{"formula": "MgScAu", "sg": "P-62m, #189", "case": "Pt(Au) (next to 3 Mg and 6 Sc), 1/9 substitution", "xc": "DFT-PBEsol", "electronic density of states near the Fermi level (within about 0.4 eV) [states/eV per atom]": 0.811}
{"formula": "Hf2Ti2In", "sg": "Pmmn, #59", "case": "superlattice with a 2 + 2 repeat", "xc": "DFT-r2SCAN", "electronic density of states near the Fermi level (within about 0.4 eV) [states/eV per atom]": 1.043}
{"formula": "Pd4PtAg3", "sg": "Pm, #6", "xc": "DFT-r2SCAN", "electronic density of states near the Fermi level (within about 0.4 eV) [states/eV per atom]": 0.798, "mixing enthalpy with respect to Amm2 Pt5Ag3 and Amm2 Pd5Ag3 [meV atom⁻¹]": -3.780}
{"formula": "MnN", "sg": "I4/mmm", "experiment": "MnN (theta-MnN, tetragonally distorted NaCl type, I4/mmm): ordered moment = 3.3 μB (for Mn, 300 K, neutron powder diffraction)", "xc": "DFT-r2SCAN", "electronic density of states near the Fermi level (within about 0.4 eV) [states/eV per atom]": 0.301, "maximum local spin moment [μB]": 3.445}